Calculated properties

| crystal | space group | case | experiment | functional | remark | result |
|---|---|---|---|---|---|---|
| RbKAlF₅ | Pmmm | shear strain of +1.5% between the [010] and [100] directions | - | DFT-PBEsol | - | lowest optical-branch frequency at the BZ center (negative for an imaginary mode) 70.75 cm^-1; mean high-frequency relative permittivity 1.911; directionally averaged long-wavelength refractive index 1.383 |
| Sc₂GeSe | P4/mmm | temperature: 300 | - | Boltzmann equation in r2SCAN+rVV10 | without scattering by electrons; metallic, and in good metals electrons carry most of the heat; the lattice part leaves out scattering by electrons, so may be too high | isotropically averaged lattice contribution to the thermal conductivity at 300 K (vdW-corrected r2SCAN) 33.82 W m⁻¹ K⁻¹; lattice thermal conductivity along the least conductive direction at 300 K (BTE, r2SCAN) 32.89 W m⁻¹ K⁻¹; r2SCAN Boltzmann-transport lattice thermal conductivity anisotropy (highest/lowest direction) at 300 K 1.08 |
| SrNi₄O₈ | R-3m | - | - | r2SCANh | - | calculated electronic band gap 1.2 eV |
| Sc₃Cu₄Zn₂ | C2/m | - | - | DFT-r2SCAN | - | imaginary dielectric function ε2 (interband only) at 0.5 eV 94; imaginary dielectric function ε2 (interband only) at 0.75 eV 54; imaginary dielectric function ε2 (interband only) at 1 eV 36; imaginary dielectric function ε2 (interband only) at 1.25 eV 25; imaginary dielectric function ε2 (interband only) at 1.5 eV 18; imaginary dielectric function ε2 (interband only) at 2 eV 12 |
| Rb3InS3 | C2/m | - | - | r2SCAN+rVV10 | - | rms vibrational amplitude of rubidium along a single axis at T = 0 K 0.057 Å; rms vibrational amplitude of indium along a single axis at T = 0 K 0.043 Å; rms vibrational amplitude of sulfur along a single axis at T = 0 K 0.063 Å |
| monoclinic ZrO₂ | - | defect pair of lanthanum replacing zirconium and lanthanum replacing zirconium (LaZr–LaZr) | - | DFT-HSE06 | the host may rearrange around La_Zr–La_Zr(+2) | magnetic moment (q = +2) 2 μB |
| LiMn₂TiO₆ | P1 | - | - | DFT-HSE06 | - | calculated Eg^dir 1.88 eV |
| ZnInGeAs3 | Cm | holes | - | HSE06+SOC | - | absolute Seebeck coefficient S(T = 300 K) at doping level N = 1e+18 cm⁻³ 346 μV/K; absolute Seebeck coefficient S(T = 300 K) at doping level N = 1e+19 cm⁻³ 177 μV/K; absolute Seebeck coefficient S(T = 300 K) at doping level N = 1e+20 cm⁻³ 74 μV/K; absolute Seebeck coefficient S(T = 300 K) at doping level N = 1e+21 cm⁻³ 31 μV/K |
| BaAl₂B₂O₇ | R32 | with the lattice vectors of BaSb₂B₂O₇ | - | DFT-r2SCAN | - | mean nearest-neighbour distance 1.611 Å; mean bond length between the Al site and its 3 nearest neighbours 1.689 Å |
| C6H5FN2 | P-1 | at 4 GPa | - | DFT (LDA) | doubtful | direction-averaged hole mass mh (harmonic mean) 4.052 m_0 |
| CsCuMnCl₅ | C2/c | - | - | r2SCAN+U+rVV10 | - | average partial charge on cesium by Bader partitioning 0.87 e; average partial charge on copper by Bader partitioning 0.98 e; average partial charge on manganese by Bader partitioning 1.49 e; average partial charge on chlorine by Bader partitioning -0.67 e |
| CsCuPd₃Se₄ | P3m1 | hydrogen in an interstitial position (Hᵢ) | - | the study of a defect (r2SCAN+rVV10, against HSE06's band edges) | - | ΔHf of the defect at EF = E_VBM + Eg/2 in its most favorable growth limit 1.52 eV |
| Cd5Hg2STe6 | Cm | -2.4% biaxial strain in the (001) plane | - | DFT-PBEsol | - | strain-induced change in total energy 6.619 meV per atom; average in-plane normal stress (+ tensile, − compressive) -1.317 GPa |
| InₓGa₁₋ₓAs (x = 0.0625)/AlₓGa₁₋ₓAs (x = 0.0625) heterojunction, pseudomorphic on In₀.₀₆₂₅Ga₀.₉₃₇₅As(001) | - | - | - | HSE06+SOC | - | electron barrier from In₀.₀₆₂₅Ga₀.₉₃₇₅As into Al₀.₀₆₂₅Ga₀.₉₃₇₅As 0.116 eV; hole barrier from In₀.₀₆₂₅Ga₀.₉₃₇₅As into Al₀.₀₆₂₅Ga₀.₉₃₇₅As 0.0304 eV; calculated Eg(In₀.₀₆₂₅Ga₀.₉₃₇₅As) 1.17 eV; calculated Eg(Al₀.₀₆₂₅Ga₀.₉₃₇₅As) 1.32 eV |
| Hg₃Zn₃S₄Se₂ | P3m1 | +0.75% strain applied along the [11-20] axis | - | DFT-HSE06 | - | calculated electronic band gap 0.7 eV |
| HfMoNi₆ | P-6m2 | - | - | DFT-r2SCAN | metallic, and in good metals electrons carry most of the heat | Wiedemann–Franz electronic thermal conductivity at 300 K 25 W m⁻¹ K⁻¹; B/G 2.48; longitudinal wave speed cL 5.66 km/s; transverse elastic wave velocity vt 2.90 km/s; Debye-averaged speed of sound 3.25 km/s; Debye temperature 422 K; κph,min 1.2 W m⁻¹ K⁻¹ |
| a-Ti₀.₉Ta₀.₁O₂.₀₅ in contact with 1L MoSe₂ | - | - | - | r2SCAN with hybrid band edges | a learned potential made the glass; this method failed its lab check | valence-edge offset (hole barrier) 2.803 eV |
| (NO)(PF6) | Pc | - | - | r2SCAN+rVV10 | - | density 2.80 g cm⁻³; formation energy with respect to competing phases 6 meV per atom; cohesive energy 3.97 eV atom⁻¹ |
| KMnIrP₂ | I-4m2 | - | - | DFT-r2SCAN | - | magnetization 0.22 T; spin polarisation at the Fermi level -19 % |
| ZrAsS | Immm | - | - | DFT-r2SCAN | - | unit-cell parameter a 3.644 Å; unit-cell edge length b 5.109 Å; unit-cell parameter c 12.48 Å; density 5.665 g cm⁻³; mean nearest-neighbour distance 2.542 Å; minimum distance between any two atoms 2.422 Å |
| pyrite-type SnO₂ | - | vanadium replacing tin | - | r2SCAN with HSE06 band edges | further charges may be stable | emission linewidth at 300 K for hole capture by the 0 charge state 0.50 eV |
| AuTa2F12 | P-1 | - | - | r2SCAN+rVV10 and HSE06 | - | highest longitudinal-optic (LO) polar mode frequency 740 cm^-1 |
| VP₂ | C2/m | - | density = 4.557 g/cm³ (X-ray) | r2SCAN+rVV10 | - | density 4.62 g cm⁻³; cohesive energy 4.70 eV atom⁻¹; D(EF) 0.107 per eV per atom |
| Tl₂UO₂F₄ | C2/m | - | - | r2SCAN+rVV10 shifted to the HSE06 gap | - | static refractive index n(0) 1.86; high-frequency dielectric constant 3.46; refractive index at 589 nm 1.90; Δn (long-wavelength limit) 0.166; double refraction for 589 nm light 0.171; Abbe value 35 |
| monoclinic HfO₂ | - | shear strain of +1.5% between the [010] and [001] directions | unstrained HfO2 (monoclinic, P21/c): smallest direct gap = 5.61 eV (powder, 300 K, diffuse reflectance) | DD-RSH-CAM | - | calculated minimum vertical band gap 6.794 eV |
| CsAmSe₂ | P6₃/mmc | - | - | DFT-HSE06 | - | calculated electronic band gap 1.1 eV |
| SmRuGe | Pnma | - | - | DFT-r2SCAN | - | second-order elastic constant C44 60.9 GPa; second-order elastic constant C55 41.6 GPa; second-order elastic constant C66 68.9 GPa |
| Sc2(SeO3)2(SeO4) | P21/c | holes | - | r2SCAN+SOC | The holes are so heavy that they may hop rather than move in bands, which the calculation assumes | peak thermoelectric power factor per relaxation time at 300 K 6.2 ×10¹⁰ W/(m K² s); peak thermoelectric power factor per relaxation time at 600 K 5.7 ×10¹⁰ W/(m K² s); peak thermoelectric power factor per relaxation time at 900 K 5.3 ×10¹⁰ W/(m K² s) |
| Ru₂ZrSi | Fm-3m | for T = 600 K | - | DFT-r2SCAN | - | phonon thermal conductivity 8.1 W m⁻¹ K⁻¹; isotopically pure lattice thermal conductivity 8.6 W m⁻¹ K⁻¹; κph with boundary scattering for 100 nm grains 6.7 W m⁻¹ K⁻¹; lattice thermal diffusivity αL 2.9 mm²/s; isochoric heat capacity per unit volume 2.75 MJ/(m³ K); heat-capacity-weighted anharmonic linewidth-to-frequency ratio in percent 1.3 |
| Gd3InO | P-4m2 | - | - | DFT-HSE06 | - | electronic DOS in a window of about ±0.4 eV centered on the Fermi energy 0.453 states/eV per atom; maximum site-projected spin moment 7.131 μB |
| wolframite-type InNbO₄ | - | for T = 300 K | - | DFT-r2SCAN | - | cubic anharmonicity of the forces at classical thermal amplitudes as a percentage of the harmonic term 15; four-phonon share of heat-carrying phonon scattering in per cent 4; Wigner coherence term as a percentage of total κL 4 |
| Cs₅ScO₄ | Pmmn | - | - | r2SCAN+rVV10 | - | calculated Eg^dir 2.07 eV |